Simulation summary

| crystal | space group | case | functional | remark | result | lab value |
|---|---|---|---|---|---|---|
| Ga4Si2As2TeSe3 | P3m1, no. 156 | - | vdW-DF3-opt2 | - | calculated least direct gap 0.52 eV | - |
| Ti3NbFe2 | P4/mmm | - | HISS | - | volume 14.2 Å³/atom | - |
| calcium ferrite-type CaAl2O4 | - | - | Boltzmann equation in r²SCAN | - | share of the lattice thermal conductivity that is tunnelling between modes at 300 K by the Boltzmann equation in r2SCAN 5.39 %; ratio of the best direction's lattice thermal conductivity to the worst's at 300 K by the Boltzmann equation in r2SCAN 2.29; lattice thermal conductivity in its worst direction at 300 K by the Boltzmann equation in r2SCAN 9.71 W/(m K); mean width of the phonons, as a share of their frequency, at 300 K by the Boltzmann equation in r2SCAN 1.01 %; mean lattice thermal conductivity in r2SCAN at 300 K 14.17 W/(m K) | - |
| LiEuPS4 | I4_1/acd, no. 142 | - | DFT (r2SCAN) | - | vibrational free energy (50 K) 46 meV/atom; vibrational free energy (100 K) 42 meV/atom; vibrational free energy (200 K) 26 meV/atom; vibrational free energy (298 K) 1 meV/atom; vibrational free energy (600 K) -117 meV/atom; vibrational free energy (1000 K) -330 meV/atom | - |
| Sc2MnAuC | P4/mmm, no. 123 | - | DFT (r2SCAN) | - | log moment slope with log volume 0.74; hydrostatic bulk modulus 122 GPa | - |
| CrVO4-type indium phosphate | - | (111) facet, terminated by a half-occupied layer of In over O | DFT (r2SCAN) | - | surface energy 1.02 J/m2 | - |
| LaRu2Si2N | I4/mmm | - | hybrid DFT (HSE06) | - | lowest optical phonon at the zone centre (negative if imaginary) 52.54 cm⁻¹ | - |
| V4Ta5 | I4/mmm, no. 139 | - | GAM | - | density of states within about 0.2 eV of the Fermi level 1.567 states/eV per atom | - |
| Zr2SSeTe2 | Pm | sheet, 1 layer | rVV10 | - | cleavage energy 0.39 J/m2 | - |
| C2H8AuBrN4S2 | C2/c, no. 15 | - | r²SCAN+rVV10 | - | field gradient Vzz (Br) -2.78 ×10²¹ V/m²; field gradient's asymmetry (Br) 0.94; quadrupole coupling size (Br) 20.7 MHz; highest NQR line (Br) 11.8 MHz | - |
| RbGaH2AsO4F3 | C2/c, no. 15 | valence-band holes | HSE06 + spin-orbit coupling | The holes are so heavy that they may hop rather than move in bands, which the calculation assumes | highest power factor over relaxation time (300 K) 5.9 ×10¹⁰ W/(m K² s); highest power factor over relaxation time (600 K) 6.1 ×10¹⁰ W/(m K² s); highest power factor over relaxation time (900 K) 5.9 ×10¹⁰ W/(m K² s) | - |
| I41/amd SrCu2O2(100) on R-3 ZnSnF6(01-12) | - | - | r²SCAN+rVV10 with HSE06 band edges | - | valence offset (film less substrate) 5.29 eV; conduction offset (film less substrate) 2.06 eV | - |
| čejkaite (sodium uranyl tricarbonate) | Cc, no. 9 | - | DFT (r2SCAN) | - | bulk over shear modulus 2.04; longitudinal sound speed 4.38 km/s; transverse sound speed 2.39 km/s; mean sound speed 2.66 km/s; Debye temperature 341 K; minimum lattice thermal conductivity 0.94 W/(m K) | - |
| LiH | P63/mmc | - | PBEsol+D3(BJ) | - | volume 8.5 Å³/atom | LiH (Fm-3m): volume = 8.45 Å³/atom (diffraction) |
| R-3m PdCoO2(01-15) on P-31m Ta2N(11-2-1) | - | - | r²SCAN+rVV10 | - | work of separation 3.64 J/m²; shortest distance across 1.97 Å; contact potential -0.0423 eV | - |
| Hf2RhPt | Pmc2_1, no. 26 | - | DFT (r2SCAN) | - | colour CIELAB (L*) 74; colour CIELAB (a*) 1; colour CIELAB (b*) -2; colour CIELAB (C*) 2 | - |
| NiAuIn2 | P-3m1 | (10-11) surface, ending in In over Au and, on the other side, ending in Ni over In | DFT (r2SCAN) | - | mean surface energy 1.07 J/m²; mean tensile surface stress averaged over directions 0.4 N/m | - |
| TiRuP | P-62m, no. 189 | neutral point defect v_{Ru}, Ru-rich | DFT (r2SCAN) | - | unrelaxed formation energy 1.60 eV; change of net moment 0.0 μB | - |
| KTl2WF6 | P2_1/c, no. 14 | - | r²SCAN+U | - | formation energy -2.43 eV/atom | - |
| Co4InGe6 | I-42m, no. 121 | - | DFT (r2SCAN) | - | reflectance (450 nm) 49 %; reflectance (550 nm) 48 %; reflectance (633 nm) 46 %; reflectance (650 nm) 45 % | - |
| MgHg3S2Se2 | R3m | +2% biaxial strain in the (0001) plane | DFT-PBEsol | - | reflectance at 589 nm 27.58 %; refractive index at 589 nm 2.975; extinction coefficient at 589 nm 0.795; refractive index at 193 nm 2.145; extinction coefficient at 193 nm 1.696 | - |
| TiV8W3 | P3m1 | - | DFT (r2SCAN) | - | interband ε2 (0.5 eV) 55; interband ε2 (0.75 eV) 46; interband ε2 (1 eV) 48; interband ε2 (1.25 eV) 45; interband ε2 (1.5 eV) 43; interband ε2 (2 eV) 35 | - |
| In3Ga2B2As7 | R3m | on the lattice of In3Ga2B2P7 | PET-OMAD-S (machine-learned potential) | - | lowest optical phonon at the zone centre (negative if imaginary) 13.42 cm⁻¹ | - |
| MnSiB | P2_1/m, no. 11 | - | DFT (r2SCAN) | - | mean Bader basin volume (Mn) 9.8 Å³; mean Bader basin volume (Si) 11.3 Å³; mean Bader basin volume (B) 8.3 Å³ | - |